First-principles data

AgCTi3 (Pm-3m)
functional: DFT (r2SCAN)
ε2^inter(0.5 eV): 9.4
ε2^inter(0.75 eV): 20
ε2^inter(1 eV): 26
ε2^inter(1.25 eV): 20
ε2^inter(1.5 eV): 20
ε2^inter(2 eV): 29

CsLa2CuTeS3 (Cmcm)
functional: r2SCAN+rVV10
La quadrupolar coupling constant CQ (absolute value): 19.9 MHz
highest NQR transition frequency for La: 4.03 MHz
Cu-site Vzz: -1.16 ×10²¹ V/m²
Cu-site field-gradient asymmetry parameter: 0.91
Cu quadrupolar coupling constant CQ (absolute value): 6.20 MHz
highest NQR transition frequency for Cu: 3.50 MHz

CsNaO8BrCl (R3m)
functional: MACE-MPA-0+D3(BJ) (machine-learned potential)
volume: 17.3 Å³ per atom

Ni2SeTaTe2 (P2_1/m)
functional: r2SCAN+rVV10
density of states at the Fermi level with spin-orbit coupling: 0.49 per eV per atom

Zn2VO4 (Fd-3m)
functional: DFT-PBEsol
volume: 10.5 Å³ per atom

TlPbPS4 (Pnma)
functional: r2SCAN+rVV10
electron effective mass along c: 0.50 mₑ
electron effective mass along b: 0.53 mₑ
conduction-band effective mass along a: 0.60 mₑ

MnPt (P4/mmm)
functional: DFT (r2SCAN)
volume: 15.1 Å³ per atom
expt.: volume = 13.79 Å³/atom (diffraction)

Hf3MgN4 (Pm-3m)
functional: DFT (r2SCAN)
ωp: 6.71 eV
square root of the mean-square Fermi velocity: 11.7 ×10⁵ m/s
figure of merit ρ0λ: 12.8 ×10⁻¹⁶ Ω m²

AgPt4 (I4/mmm)
functional: DFT (r2SCAN)
ωp: 5.93 eV
square root of the mean-square Fermi velocity: 4.27 ×10⁵ m/s
figure of merit ρ0λ: 7.42 ×10⁻¹⁶ Ω m²
minimum plasma frequency: 4.65 eV
highest plasma frequency ωp in any direction: 6.47 eV
resistivity scaling figure of merit ρλ for the best axis: 6.13 ×10⁻¹⁶ Ω m²

BaCl5LiRb2 (Cmc2_1)
functional: r2SCAN+rVV10
volume: 27.5 Å³ per atom

B20 GeRu (P2_13), B_Ge center
functional: hybrid DFT (HSE06)
acceptor ionization energy (-/0): 0.00 eV
transition level ε(-/0) measured down from the CBM: 0.61 eV

C42H24N16Se2 (P-1)
functional: DFT (LDA)
volume: 10.2 Å³ per atom

Cr2S3Se (P3m1), at T = 300 K
functional: r2SCAN+rVV10
lattice thermal conductivity κL in the a direction: 54 W/(m K)
lattice thermal conductivity along the b axis: 54 W/(m K)
lattice thermal conductivity along the c axis: 1.1 W/(m K)

Ba2P2TeO9 (P-1), Sb on Te's site
functional: hybrid DFT (HSE06)
transition level ε(-/+) measured from the VBM: 1.84 eV
transition level ε(-/+) measured down from the CBM: 3.32 eV

AlBeInSe4 (I-4)
functional: r2SCAN + spin-orbit coupling
split-off energy Δso: 0.37 eV
spin-orbit-induced spin splitting in the valence band: 0.00 meV
conduction-band spin splitting: 0.00 meV
spin-splitting coefficient α for conduction electrons: 0.07 eV Å

(111)-oriented Cr2O4Si surface (Fddd), terminated by Cr over O, from the bulk band edges
functional: hybrid DFT (HSE06)
surface ionization energy: 5.59 eV

AlCu2Mg (P6_3/mmc)
functional: DFT (r2SCAN)
width of the photon-energy range with hyperbolic dispersion: 0.22 eV
mean ε2 over 800–2500 nm (interband only, no Drude term): 13

CdI2-type Te2Zr, [11-20] axis strained uniaxially by +2%
functional: HSE06+D3(BJ)
mean density of states in a window of roughly ±0.2 eV centred on EF: 0.112 states/eV per atom

C10H12N2 (P21/c)
functional: r2SCAN+rVV10
volume: 8.3 Å³ per atom
expt.: volume = 9.28 Å³/atom (298 K, diffraction)

AgBr4KMn (P2_1/m)
functional: r2SCAN+U+rVV10
shortest Mn–Br bond length: 2.48 Å
shortest Ag–Br bond length: 2.67 Å
shortest K–Br bond length: 3.25 Å

FeO6ScTi2 (R3)
functional: SevenNet-l3i5 (machine-learned potential)
wavenumber of the lowest-lying optical phonon at the Brillouin zone centre (negative if imaginary): 134.4 cm-1

C16H20N10O8Zn (P-1)
functional: r2SCAN+rVV10
Zn-site Vzz: 2.15 ×10²¹ V/m²
Zn-site field-gradient asymmetry parameter: 0.40
Zn quadrupolar coupling constant CQ (absolute value): 6.33 MHz
highest NQR transition frequency for Zn: 1.84 MHz

Cl4GdNa (P-1)
functional: r2SCAN+rVV10
second-order elastic constant C45: 0.0 GPa
second-order elastic constant C46: -1.1 GPa
second-order elastic constant C56: -1.9 GPa

(001)-oriented PrSn2 surface (Cmmm), terminated by Pr2Sn over 3 Sn
functional: DFT (r2SCAN)
WF: 3.13 eV